Formula & Symmetry & experiment & Method & Result \\
\hline
manganese gallate & Imma & - & r2SCAN+U shifted to the HSE06 gap & long-wavelength refractive index 1.96; high-frequency dielectric constant 3.86; n(589 nm) 2.02; double refraction at long wavelengths 0.020; birefringence at a wavelength of 589 nm 0.027; direct absorption edge (α = 1 μm⁻¹) 2.60 eV \\
ordered Mg0.75Zn0.25O & R-3m & - & r2SCAN shifted to the HSE06 gap & long-wavelength refractive index 1.77; high-frequency dielectric constant 3.12; n(589 nm) 1.79; double refraction at long wavelengths 0.003; birefringence at a wavelength of 589 nm 0.003; Abbe number V_d 56 \\
PuSrLiCl6 & P-31c & - & r2SCAN+rVV10 shifted to the HSE06 gap & long-wavelength refractive index 1.67; high-frequency dielectric constant 2.77; n(589 nm) 1.68; double refraction at long wavelengths 0.023; birefringence at a wavelength of 589 nm 0.025; Abbe number V_d 54 \\
AgC2N2H4S & P-1 & - & r2SCAN+rVV10 shifted to the HSE06 gap & long-wavelength refractive index 1.91; high-frequency dielectric constant 3.65; n(589 nm) 1.96; double refraction at long wavelengths 0.368; birefringence at a wavelength of 589 nm 0.412; Abbe number V_d 25 \\
Ir2Rb3H9 & P6_3/mmc & - & r2SCAN shifted to the HSE06 gap & long-wavelength refractive index 1.79; high-frequency dielectric constant 3.20; n(589 nm) 1.83; double refraction at long wavelengths 0.166; birefringence at a wavelength of 589 nm 0.187; Abbe number V_d 24 \\
MgY4Se7 & Cm & - & r2SCAN+rVV10 shifted to the HSE06 gap & long-wavelength refractive index 2.66; high-frequency dielectric constant 7.05; n(589 nm) 2.91; double refraction at long wavelengths 0.087; birefringence at a wavelength of 589 nm 0.166; direct absorption edge (α = 1 μm⁻¹) 2.36 eV \\
Mn(C3H6O)2(SCN)2 & P-1 & - & r2SCAN+rVV10 shifted to the HSE06 gap & long-wavelength refractive index 1.71; high-frequency dielectric constant 2.93; n(589 nm) 1.75; double refraction at long wavelengths 0.366; birefringence at a wavelength of 589 nm 0.410; Abbe number V_d 26 \\
strontium selenite & P1 & - & r2SCAN shifted to the HSE06 gap & long-wavelength refractive index 1.64; high-frequency dielectric constant 2.70; n(589 nm) 1.66; double refraction at long wavelengths 0.056; birefringence at a wavelength of 589 nm 0.060; Abbe number V_d 43 \\
FeCl2·2H2O & C2/m & refractive index 1.702 (at 589 nm, greatest principal value, optical data) & r2SCAN+U+rVV10 shifted to the HSE06 gap & long-wavelength refractive index 1.71; high-frequency dielectric constant 2.91; n(589 nm) 1.73; double refraction at long wavelengths 0.091; birefringence at a wavelength of 589 nm 0.097; Abbe number V_d 42 \\
α-yttrium disilicate & - & Y2Si2O7 (phase not stated): refractive index 1.744 (at 589 nm, greatest principal value) & r2SCAN shifted to the HSE06 gap & long-wavelength refractive index 1.77; high-frequency dielectric constant 3.13; n(589 nm) 1.79; double refraction at long wavelengths 0.028; birefringence at a wavelength of 589 nm 0.029; Abbe number V_d 63 \\
cadmium metavanadate & C2/m & - & r2SCAN shifted to the HSE06 gap & long-wavelength refractive index 2.10; high-frequency dielectric constant 4.42; n(589 nm) 2.18; double refraction at long wavelengths 0.132; birefringence at a wavelength of 589 nm 0.135; Abbe number V_d 20 \\
RuS2 & Pnnm & - & r2SCAN shifted to the HSE06 gap & long-wavelength refractive index 3.59; high-frequency dielectric constant 12.9; n(589 nm) 4.13; double refraction at long wavelengths 0.192; birefringence at a wavelength of 589 nm 0.362; direct absorption edge (α = 1 μm⁻¹) 2.32 eV \\